DFT (r2SCAN) gives Cu₂Pt in Immm a density of states N(E) averaged over approximately EF ± 0.2 eV of 0.379 states/eV per atom and a ⟨vF⟩ of 6.952 10⁵ m/s. r2SCAN+U gives CoO2 in Ima2 a density of 2.56 g cm⁻³ and an E_hull (compound itself excluded from the hull) of 383 meV per atom. r2SCAN+rVV10 gives GaMn₂CuTe₄ in I-42m a density of 5.45 g cm⁻³, an E_hull (compound itself excluded from the hull) of 24 meV per atom and an E_coh per atom of 3.43 eV per atom. G₀W₀@r2SCAN predicts that Ca5Ti2As6 in Pbam (start: r²SCAN) has a lowest direct Eg^QP (G0W0 from r2SCAN) of 1.65 eV and a minimum direct gap minus fundamental gap from G0W0 on top of r2SCAN of 0.03 eV. DFT (r2SCAN) gives Sn₂AuSc₂Li in I-42d an atomic volume of 22 Å^3/atom. LAK gives hcp Re (2 GPa) an atomic volume of 15 Å^3/atom. Experiment gives Re (P63/mmc) at ambient pressure a volume of 14.71 Å³/atom (diffraction). r2SCAN+rVV10, from the optical spectrum gives BiSrLiTe in P4/nmm a Drude plasma energy ħω_p of 4.72 eV. r2SCAN+rVV10 predicts that anti-Ruddlesden–Popper Bi₂Ca₄O has a density of 5.40 g cm⁻³, an E_hull (compound itself excluded from the hull) of -65 meV per atom and an E_coh per atom of 4.16 eV per atom.